Computed values

Bi₄O₄Se₃ (Amm2, orthorhombic) / r2SCAN+rVV10 / cell volume per atom 19.5 Å^3/atom
Tl₃SmBi₂Se₆ (C2/m, monoclinic) / r2SCAN+rVV10 / cell volume per atom 29.6 Å^3/atom
Y₂ScRh₃Ni₃In₃ (Imm2, orthorhombic), ε_biax = +1% in the (010) plane / HSE / cell volume per atom 17.2 Å^3/atom
ZnMnRuO₆ (P4₂nm, tetragonal) / r2SCAN+U / cell volume per atom 10.1 Å^3/atom
BaTeSe3 (P21/m) / r2SCAN+rVV10 / cell volume per atom 31.5 Å^3/atom
La8NiGa2 (C2/m) / r²SCAN / cell volume per atom 29.7 Å^3/atom
manganese monoboride (I4₁/amd, tetragonal) / r²SCAN / cell volume per atom 8.4 Å^3/atom; vs experiment: MnB (Pnma): volume 8.58 Å³/atom (diffraction)
TiV₂NbO₈ (P2/m, monoclinic), under 7.5 GPa pressure / SevenNet-l3i5 (machine-learned potential) / cell volume per atom 10.7 Å^3/atom